Computed values

Task: estimate the GGA-PBE result for AlB2-type NbB2 (space group P6/mmm).
Answer: volume 9.4 Å³/atom

Q: What does r²SCAN+rVV10 give for InNbZr2 (space group No. 123) (remark: the magnetic order is undecided)?
A: The net magnetic moment is 0.20 μB/atom.

Q: What does PBE+D3(BJ) give for a two-dimensional crystal of NbS2 (space group No. 194) (4 monolayers)?
A: The cleavage energy is 0.63 J/m2.

Q: What does PBEsol+DMFT at 600 K give for MnSrO2 (space group No. 166) (double counting: following, kelvin: 600)?
A: The magnetic ions' share of the states at the poorer edge of the gap by DMFT, taken as 0 if there is no gap or a wide band sets it is 0.0 % and the mean lasting moment of the Mn atoms by DMFT is 4.9 μB.

Task: estimate the WC result for TaW2MoN4 (space group Amm2) (remark: doubtful: it includes the strain energy of another functional's geometry).
Answer: formation energy -0.63 eV/atom

Q: What does PET-MAD-S 1.6 (machine-learned potential) give for a Sn dopant on an As site (Sn(As)) in CdMgSi2As4 (space group No. 82) (1 in every 20 substituted)?
A: The substitution energy is 1.72 eV.

Q: What does r²SCAN give for LiTiPt2 (space group I4/mmm)?
A: The density is 13.03 g/cm³, the energy above competing phases is -40 meV/atom, the cohesive energy is 5.33 eV/atom and the states at Fermi level is 0.35 per eV per atom.

Q: What does r²SCAN, from the Fermi surface give for RhRu2YB2 (space group No. 65)?
A: The mean plasma frequency is 4.21 eV.

Task: estimate the GGA-PBEsol result for the (100) surface of o-HfO2 (space group No. 29) (5.2 Å thick).
Answer: surface ionization energy 7.44 eV

Task: estimate the r²SCAN+rVV10 result for BeSe2O5 (space group No. 5).
Answer: energy above competing phases -3 meV/atom

Measurements on CoSi (FeSi type, P213) find a formation enthalpy of -24 kcal/mol.
Q: What does r²SCAN give for CoSi (space group No. 189)?
A: The formation energy is -0.32 eV/atom.

Task: estimate the r²SCAN result for K2PdO2 (space group Immm).
Answer: net magnetic moment 0.00 μB/atom

Task: estimate the r²SCAN+rVV10 result for Pb3Cs2S4 (space group No. 15).
Answer: density 5.70 g/cm³ and cohesive energy 3.47 eV/atom

Task: estimate the GGA-PBEsol result for Zn4Te3S (space group P-43m).
Answer: volume 25.6 Å³/atom

Task: estimate the r²SCAN result for AuPd2EuSb (space group No. 129).
Answer: net magnetic moment 1.39 μB/atom

Q: What does PBE+D3 give for GaAl2Sb3 (space group P3m1)?
A: The volume is 29.5 Å³/atom.

Task: estimate the a study of an altermagnet's splitting in HSE06 (with r²SCAN's k-mesh correction) result for FeCa2LiN2 (space group No. 132).
Answer: mean altermagnetic splitting in HSE06 0.050 eV

Q: What does r²SCAN give for Ga2Ru6Ca3Ge4 (space group No. 139)?
A: The volume is 18.1 Å³/atom.

As measured, MoPb2O5 (C2/m) has a formation enthalpy of -1274 kJ/mol, or -1.651 eV/atom (298.15 K, solution calorimetry).
Task: estimate the GGA-PBEsol result for lanarkite-type MoPb2O5 (remark: doubtful: it includes the strain energy of another functional's geometry).
Answer: formation energy -1.65 eV/atom

In the lab, unstrained AlCuO2 (delafossite 3R, R-3m) shows a hole mass of 0.6 m_e (single crystal, in the basal plane, 300 K, ARPES).
Task: estimate the GGA-PBEsol result for delafossite AlCuO2 (space group No. 166) (uniaxial strain ∥ [11-20]: -0.75%) (remark: doubtful).
Answer: hole mass (harmonic mean over directions) 2.028 m_e

Task: estimate the HSE06@PBE result for MgZnSe2 (space group R-3m) (+3.38% shear strain between [11-20] and [0001]).
Answer: theoretical band gap 1.14 eV

Task: estimate the r²SCAN, from the optical spectrum result for Mg3In (space group I4/mmm).
Answer: plasma energy of the free electrons 8.03 eV

Task: estimate the LAK result for LaRbSe2 (space group No. 166) (cell parameters taken from RbLaS2).
Answer: theoretical smallest direct gap 2.869 eV

Q: What does r²SCANh give for BiTlSe2 (space group No. 140)?
A: The theoretical band gap is 0.85 eV.

Task: estimate the r²SCAN+rVV10 result for UCdO4 (space group No. 65).
Answer: bulk modulus 139 GPa

Task: estimate the HSE result for Li4Cr3MoO8 (space group R-3m).
Answer: net magnetic moment 0.38 μB/atom

Q: What does GGA-PBEsol give for Cd2PdLi (space group No. 225)?
A: The net magnetic moment is 0.00 μB/atom.

Q: What does PBE+D3(BJ) give for a sheet of Hf3Se5Te (space group Cm) (1 layer)?
A: The cleavage energy is 0.42 J/m2.

Task: estimate the r²SCAN result for GaCoMg (space group No. 129).
Answer: theoretical band gap 0.00 eV

Experimentally, LiBF4 (P3121) has a volume of 12.67 Å³/atom (200 K, diffraction).
Q: What does GGA-PBE give for LiBF4 (space group No. 152)?
A: The volume is 13.8 Å³/atom.

Task: estimate the GGA-PBE result for Na4HI3 (space group No. 221) (remark: doubtful).
Answer: hole mass (harmonic mean over directions) 2.320 m_e

Q: What does HSE give for AlGaO3 (space group No. 148)?
A: The volume is 9.0 Å³/atom.